{"formula": "Cd3Se4Zn", "sg": "P-43m", "xc": "HSE06", "computed direct band gap [eV]": 1.65, "computed E_gap with SO coupling [eV]": 1.52}
{"formula": "Cs2I6Po", "sg": "Fm-3m", "case": "(1 1 1) slab, top layer CsI3, then Po", "xc": "r²SCAN+rVV10", "azimuthally averaged tensile surface stress [N/m]": 0.0}
{"formula": "Cl6CrNaZn", "sg": "P-31c", "xc": "r²SCAN+U", "average partial charge on sodium by Bader partitioning [e]": 0.90, "average partial charge on zinc by Bader partitioning [e]": 1.24, "average partial charge on chromium by Bader partitioning [e]": 1.68, "average partial charge on chlorine by Bader partitioning [e]": -0.64}
{"formula": "Co4FeRe5", "sg": "P4/mmm", "xc": "LDA", "average DOS within approximately ±0.2 eV of the Fermi level [states/eV per atom]": 1.389, "spin polarization near the Fermi level [%]": 9.23, "maximum atom-resolved spin moment [Bohr magnetons]": 1.629}
{"formula": "C17H18Br2N2O", "sg": "C2/c", "xc": "r²SCAN+rVV10", "formation energy [eV atom⁻¹]": -0.06}
{"formula": "CeCoF8Li2", "sg": "Cmmm", "xc": "r²SCAN+U", "mean Co spin magnetic moment including the spin polarization it induces [Bohr magnetons]": 3}
{"formula": "diamond-cubic C", "case": "Ga hopping between interstitial positions, singly positive", "xc": "r2SCAN", "migration barrier Em in the [0 1 1] direction [eV]": 3.51, "upper bound for the barrier height of long-range 3-D migration [eV]": 3.55}
{"formula": "AgAuZn6", "sg": "R-3", "xc": "r2SCAN", "imaginary part of the dielectric constant due to interband transitions at 0.5 eV": 49, "imaginary part of the dielectric constant due to interband transitions at 0.75 eV": 37, "imaginary part of the dielectric constant due to interband transitions at 1 eV": 36, "imaginary part of the dielectric constant due to interband transitions at 1.25 eV": 27, "imaginary part of the dielectric constant due to interband transitions at 1.5 eV": 34, "imaginary part of the dielectric constant due to interband transitions at 2 eV": 28}
{"formula": "C8CaO8Sc2Zr10", "sg": "R-3m", "xc": "r2SCAN", "net magnetic moment μ [Bohr magnetons per atom]": 0.00}
{"formula": "Fe4Ir3Ru", "sg": "I4/mmm", "xc": "r2SCAN", "average partial charge on iron by Bader partitioning [e]": 0.78, "average partial charge on ruthenium by Bader partitioning [e]": -0.38, "average partial charge on iridium by Bader partitioning [e]": -0.91}
{"formula": "Nb3Te", "sg": "Pm-3n", "case": "(110) surface", "xc": "the study of adsorption in HSE06+D4 (starting from r²SCAN's structures)", "HSE06+D4 adsorption energy of hydrogen [eV]": -0.92, "HSE06+D4 adsorption energy of nitrogen [eV]": -2.20, "HSE06-D4 adsorption energy of H relative to that of N [eV]": 1.28}
{"formula": "alpha-MoO3", "case": "structure relaxed with r2SCAN+rVV10", "xc": "DD-RSH-CAM with spin-orbit coupling", "computed band gap [eV]": 4.17, "lab value": "band gap = 3.0 eV (orthorhombic layered)"}